| Compound | Space group | System | Theory | Remark | Volume [Å³ per atom] | measured |
|---|---|---|---|---|---|---|
| Sn$_{6}$Cu$_{3}$Ni$_{2}$Co | R$\bar{3}$, No. 148 | - | r2SCAN+rVV10 | - | 17.4 | - |
| FeTa$_{3}$ | P4/mmm, No. 123 | - | DFT-PBEsol | - | 15.8 | - |
| Ga$_{3}$LiNa | Cmcm, No. 63 | - | DFT (r2SCAN) | - | 18.3 | - |
| BiRhMg$_{4}$ | C2/c, No. 15 | - | DFT (r2SCAN) | - | 24.5 | - |
| B2 MgAu | Pm$\bar{3}$m, No. 221 | +1.5% (001) biaxial strain | SOGGA | - | 17.2 | unstrained MgAu (Pm-3m): volume 17.48 Å³/atom (diffraction) |
| Cd3ZnTe3S | Pmm2 | +1% uniaxial strain along [001] | DFT (r2SCAN) | - | 30.8 | - |
| ordered Cd$_{0.25}$Zn$_{0.75}$Se | P$\bar{4}$m2, No. 115 | - | DFT (LDA) | - | 23.0 | - |
| Zr2FeSi | Amm2 | - | DFT (r2SCAN) | - | 17.8 | - |
| HgGdKSe$_{3}$ | Cmcm, No. 63 | - | r2SCAN+rVV10 | - | 28.3 | - |
| GaSe | I4/mcm | - | HSE06+D3 | - | 23.4 | GaSe (P63/mmc): volume 24.24 Å³/atom (diffraction) |
| LuPmSe$_{3}$ | Cmcm, No. 63 | - | r2SCAN+rVV10 | - | 25.5 | - |
| Rb3OsSe4 | I4/mmm | - | DFT (r2SCAN) | doubtful | 32.8 | - |